DFT results

Formula	Symmetry	Case	expt.	Functional	Remark	Result
Mo3PN4	R3m	-	-	r²SCAN+rVV10	-	volume 10.4 Å³ per atom
KNaAl2Sb8	Pmn21	temperature: 600, carriers: electrons, doping: 19	-	r²SCAN's bands with HSE06's correction to the gap (with spin-orbit coupling)	-	computed band gap with spin-orbit coupling 0.63 eV
burpalite (Na2CaZrSi2O7F2)	-	vacancy on the Si sublattice, site 4e at 0.35 0.62 0.83, in the growth that favours it most	-	r²SCAN with HSE06 band edges	further charges may be stable	formation energy with Fermi level at valence band top (charge -2) 11.82 eV; formation energy with Fermi level at valence band top (charge -3) 15.53 eV; formation energy with Fermi level at valence band top (charge -4) 18.83 eV
TiRhCoSn intermetallic	F-43m	(110) slab, 8.7 Å film	-	PET-OMat-S (machine-learned potential)	not the ground state	surface energy 1.32 J/m²
lithium cobalt phosphide (LiCo2P2)	I4/mmm	-	-	vdW-DF3-opt2	-	computed band gap 0.00 eV
β-WB	-	-	-	PBEsol+SOC	-	resistivity rise at 300 K 0.40 % per K; resistivity at 77 K 1.9 μΩ cm; resistivity of 8nm wire along best of three axes at 300 K 20 μΩ cm; current weighted mean free path at 300 K 5.6 nm; Drude lifetime at 300 K 6.6 fs; electronic thermal conductivity by Wiedemann Franz at 300 K 51 W/(m K)
cobalt fluoride (CoF3)	R-3c	-	-	TM	-	magnetic moment 0.89 μB per atom
palladium iridium germanide (PdIrGe)	P63mc	-	-	DFT-r2SCAN	-	volume 15.3 Å³ per atom
Co2RhGa4 intermetallic	I4/mmm	-	-	DFT-r2SCAN	-	field gradient Vzz (Ga) 8.72 ×10²¹ V/m²; field gradient's asymmetry (Ga) 0.15; quadrupole coupling size (Ga) 36.0 MHz; highest NQR line (Ga) 18.1 MHz
MgFe3Cr2V(PO4)6	P1	-	-	r²SCAN+U	-	effective density of valence states at 300 K 5.7e+20 per cm³; distance to the next valence band of its spin 0.47 eV; distance to the valence top of the other spin 0.10 eV
TaVO5	P4/n	(001) surface, ending in O (out of 5 O) over Ta, 4 O (out of 5 O) and 2 V	-	DFT-r2SCAN	-	surface energy 0.53 J/m²
scheelite-type CaSeO4	-	C-for-O substitution	-	r²SCAN with HSE06 band edges	-	transition level above valence band (+1/0) 4.29 eV; transition level below conduction band (+1/0) 1.49 eV
R-3c ZnCO3(10-14) on I-42d CuBS2(110)	-	-	-	r²SCAN+rVV10	-	work of separation 0.519 J/m²; shortest distance across 1.45 Å; interface dipole -0.0899 eV
La2Pt9Ga16 intermetallic	Immm	-	-	DFT-r2SCAN	-	field gradient Vzz (La) -7.08 ×10²¹ V/m²; field gradient's asymmetry (La) 0.36; quadrupole coupling size (La) 35.3 MHz; highest NQR line (La) 7.46 MHz
Sc6IrSn2 intermetallic	P-62m	-	-	DFT-r2SCAN	-	site moments (Ir) 0.05 μB; site moments (Sn) -0.05 μB
strontium nitride (SrN)	C2/m	at 300 K	-	DFT-r2SCAN	-	median speed (heat carriers along the best direction) 1.9 km/s
K4CuAgSbBi	Cm	+1.5% uniaxial strain along [001]	-	EV93	-	electron effective mass 0.34 electron masses
MgMnTiS4	Imma	-	-	DFT-r2SCAN	-	states at the Fermi level 0.21 per eV per atom
KAmGeS4	P21	-	-	r²SCAN+rVV10	-	energy above hull 0.0 meV/atom; cohesive energy 4.16 eV/atom; density 4.49 g/cm³; formation energy with spin-orbit coupling -1.330 eV/atom
amorphous AlLaO3 on 4H-SiC	-	-	-	DFT-r2SCAN	a learned potential made the glass	insulator density 4.78 g/cm³; insulator's optical permittivity 3.42
lanthanum titanium oxide (La2Ti3O9)	P63/m	-	-	DFT-HSE06	-	computed least direct gap 5.66 eV; computed band gap with spin-orbit coupling 5.55 eV
barium gold bismuth arsenide (BaAu2BiAs)	P21/m	-	-	r²SCAN+rVV10	-	mean interband ε2 from 800 to 2500 nm 19
plutonium osmium boride (PuOsB4)	Cmmm	(010) slab, terminated by Pu over 2 B	-	DFT-r2SCAN	-	tensile surface stress averaged over directions 4.3 N/m
gallium nitride (GaN)	-	O-for-N substitution complexed with a Si-for-Ga substitution	-	DFT-HSE06	-	net spin moment (charge +2) 0 μB; net spin moment (charge 0) 0 μB
DyV2Ga4	I4/mmm	-	-	DFT-r2SCAN	-	shear modulus 72 GPa; Young's modulus 174 GPa
SrLa2SnO6	R-3	-4.5% uniaxial strain along [11-20], other dimensions held	-	DFT-r2SCAN	-	lowest optical phonon at the zone centre (negative if imaginary) 91.78 cm⁻¹; mean electronic relative permittivity 4.063; long-wavelength refractive index (mean over directions) 2.016
AlIn3Ga6P10	P1	-	-	r²SCAN+D3(BJ)	doubtful: it includes the strain energy of another functional's geometry	formation energy -0.47 eV per atom
C5H9N2NaO6	P-1	-	-	r²SCAN+rVV10	-	elastic constant (C24) -0.9 GPa; elastic constant (C25) -0.3 GPa; elastic constant (C26) -1.0 GPa; elastic constant (C34) 0.4 GPa; elastic constant (C35) 0.5 GPa; elastic constant (C36) -4.5 GPa
strontium iridium chloride (SrIrCl6)	C2/c	-	-	r²SCAN+rVV10	-	mean phonon frequency 176 cm-1; Debye temperature of the mean phonon frequency 338 K; widest phonon gap 46 cm-1; zero point energy 32.7 meV/atom; isochoric specific heat at 298 K 0.376 J/(g K)
zirconium iridium silicide (Zr3Ir7Si4)	C2/m	-	-	DFT-r2SCAN	-	formation energy -1.04 eV per atom
gadolinium zirconium oxide (Gd2Zr2O7)	P21/c	-	-	DFT-r2SCAN	-	volume 13.8 Å³ per atom
Gd2Co7	R-3m	-	volume 14.70 Å³/atom (diffraction)	DFT-r2SCAN	-	volume 14.5 Å³ per atom